Simulation summary

At the r2SCAN+rVV10 level, Rb₃Sc₂Cl₉(011̄2) (R3̄c) (half a layer of Cl termination above Rb, from the bulk band edges) shows a surface electron affinity of 3.40 eV.
According to BEEF-vdW, NiIr₇ (Fm3̄m) has a lowest optical phonon at the zone centre (negative if imaginary) of 91.75 cm⁻¹.
According to r2SCAN, CsRbCdPb (P2₁/m) has a gap slope with pressure of -50.6 meV/GPa, a calculated gap slope with log volume of 0.59 eV, a calculated least direct gap slope with log volume of 1.26 eV and a hydrostatic bulk modulus of 11.7 GPa.
According to RS-DDH, ScVO₄ (P2/c) (external pressure of 3 GPa) has a calculated band gap of 3.43 eV. In the lab, ScVO4 (I41/amd) at ambient pressure shows an optical gap of 3.49 eV (77 K, lowest band of the luminescence excitation spectrum).
According to r2SCAN with HSE06 band edges, a carbon substitutional on tin (C_Sn) in Ta₂RuPtSn₂ (I4̄2d) (in the growth limit that most favours this defect) (remark: further charges may be stable) has a formation energy with Fermi level in mid gap of 5.97 eV.
According to r2SCAN, Sc₃Sb₂P (Fddd) has a states at the Fermi level per eV per atom of its element (Sc 3d) of 0.19, a states at the Fermi level per eV per atom of its element (Sb 5s) of 0.001, a states at the Fermi level per eV per atom of its element (Sb 5p) of 0.11 and a states at the Fermi level per eV per atom of its element (P 3p) of 0.048.
At the r2SCAN+U level, TlU2O6 (Imma) shows an energy above hull of 56 meV/atom and a density of 7.29 g/cm³.
At the r2SCAN+rVV10 level, TlBiZnCl₆ (P3̄1c) shows an electrons per atom (filled shells, Tl 6s) of 2.0, a band centre from the valence band top (filled shells, Tl 6s) of -2.76 eV, an electrons per atom (filled shells, Tl 6p) of 0.7, an electrons per atom (filled shells, Bi 6s) of 2.0, a band centre from the valence band top (filled shells, Bi 6s) of -9.08 eV and an electrons per atom (filled shells, Bi 6p) of 1.8.
According to r2SCAN+rVV10, P-6m2 WN(10-10) on Fm-3m BaS(100) has a shortest distance across of 2.40 Å and an interface dipole of 1.88 eV.
At the a learned potential, harmonic, on a structure that the potential relaxed and DFT didn't level, AgMg2GaSe4 (Pmn21) shows a lowest optical phonon at Γ (negative if imaginary) by a learned potential of 32 cm⁻¹, a highest phonon at Γ without the LO shift by a learned potential of 311 cm⁻¹, a lowest phonon among the waves that double the cell (negative if imaginary) by a learned potential of 31 cm⁻¹, a most imaginary phonon (negative, or 0 if there is none) by a learned potential of 0 cm⁻¹, a top of the phonon spectrum by a learned potential of 337 cm⁻¹ and a mean phonon frequency by a learned potential of 170 cm⁻¹.
At the r2SCAN level, Lu₇YO₁₂ (I2₁2₁2₁) (for T = 300 K) shows a cubic forces at classical thermal displacements percent of harmonic of 14, a four phonon percent of heat carrying phonons scattering of 2 and a tunnelling percent of conductivity of 5.
At the LDA level, MgTiNiCu (F4̄3m) shows a volume of 13.1 Å³ per atom.